Calculated properties

With HSE06+D3, we obtain for LiNbS2 in P63/mmc a theoretical least direct gap of 2.15 eV, a density of 4.66 g/cm³ and an energy above competing phases of -109 meV/atom.

With DFT (r2SCAN), we obtain for CsKYTaO5 in P4/n a theoretical least direct gap of 4.75 eV.

With hybrid DFT (HSE06), we obtain for CsBeBN2 in Fmmm a theoretical least direct gap of 3.23 eV.

Calculations on anti-K2NiF4-type Ba4As2O with r2SCANh yield a theoretical least direct gap of 1.41 eV, a density of 5.16 g/cm³ and an energy above competing phases of -21 meV/atom.

Calculations on SbSCl in Pmc21 with hybrid DFT (HSE06) yield a theoretical least direct gap of 2.30 eV.

Calculations on alpha-Gd2S3 with DFT (PBE) yield a theoretical least direct gap of 0.80 eV.

Calculations on P4O7S in Pmc21 with hybrid DFT (HSE06) yield a theoretical least direct gap of 5.29 eV.

With hybrid DFT (HSE06), we obtain for BiTaOF6 in Pnma a theoretical least direct gap of 6.17 eV and a theoretical band gap with spin-orbit coupling of 5.40 eV.

With hybrid DFT (HSE06), we obtain for MgGaGeN3 in Cc a theoretical least direct gap of 3.81 eV and a density of 4.98 g/cm³.

Calculations on Tl3TaSe4 in I-43m with hybrid DFT (HSE06) yield a theoretical least direct gap of 2.91 eV.

With hybrid DFT (HSE06), we obtain for TlIF6 in R3 a theoretical least direct gap of 5.61 eV.

Calculations on KB3O5 in Pmc21 with hybrid DFT (HSE06) yield a theoretical least direct gap of 5.86 eV and a density of 1.77 g/cm³.

Calculations on AgTaS3 in Cmcm with hybrid DFT (HSE06) yield a theoretical least direct gap of 0.81 eV.

Calculations on ordered Na0.5Li1.5S in Pmn21 with hybrid DFT (HSE06) yield a theoretical least direct gap of 4.77 eV.

Calculations on ordered Cs0.5Li0.5N3 in I-42d with hybrid DFT (HSE06) yield a theoretical least direct gap of 5.84 eV.

Calculations on RbBi2Br7 in P-1 with hybrid DFT (HSE06) yield a theoretical least direct gap of 3.74 eV and a theoretical band gap with spin-orbit coupling of 2.88 eV.

With hybrid DFT (HSE06), we obtain for LuOCl in P4/nmm a theoretical least direct gap of 6.52 eV.

With hybrid DFT (HSE06), we obtain for BaGaH4 in C2/m a theoretical least direct gap of 3.52 eV, a density of 3.82 g/cm³ and an energy above competing phases of 14 meV/atom.

Calculations on Na2NbSbO6 in P21/c with hybrid DFT (HSE06) yield a theoretical least direct gap of 4.34 eV.

Calculations on half-Heusler TiPtSn with hybrid DFT (HSE06) yield a theoretical least direct gap of 2.21 eV.

Calculations on Li4UO5 in I4/m with DFT (PBEsol) yield a theoretical least direct gap of 2.16 eV.

Calculations on Rb3Pd2CuTe2 in C2/m with hybrid DFT (HSE06) yield a theoretical least direct gap of 1.21 eV.

Calculations on CrSeS in C2/m with r2SCAN+rVV10 yield a theoretical least direct gap of 0.44 eV.

Calculations on elpasolite Cs2NaBiF6 with hybrid DFT (HSE06) yield a theoretical least direct gap of 6.62 eV, a density of 5.13 g/cm³ and an energy above competing phases of -13 meV/atom.

Calculations on Rh2Ge3Te3 in R-3 with hybrid DFT (HSE06) yield a theoretical least direct gap of 0.84 eV.

With hybrid DFT (HSE06), we obtain for cubic PbTiO3 a theoretical least direct gap of 2.74 eV.

With HSE06+D3, we obtain for CsSnF3 in R3m a theoretical least direct gap of 4.21 eV, a density of 4.58 g/cm³ and an energy above competing phases of 66 meV/atom.

With hybrid DFT (HSE06), we obtain for Na3WN3 in Pc a theoretical least direct gap of 2.89 eV.

With r2SCAN+U, we obtain for Fe2IrO6 in Pnn2 a theoretical least direct gap of 0.20 eV.

Calculations on Tl2CrBr4 in P4/mmm with r2SCAN+U+rVV10 yield a theoretical least direct gap of 2.33 eV.

With hybrid DFT (HSE06), we obtain for CsSnCl3 in R-3c a theoretical least direct gap of 1.39 eV. Measurements on CsSnCl3 (cubic perovskite, Pm-3m) find a band gap of 2.83 eV (powder, 300 K, UV-visible diffuse reflectance).

With r2SCAN+U, we obtain for FeO in Ama2 a theoretical least direct gap of 0.83 eV.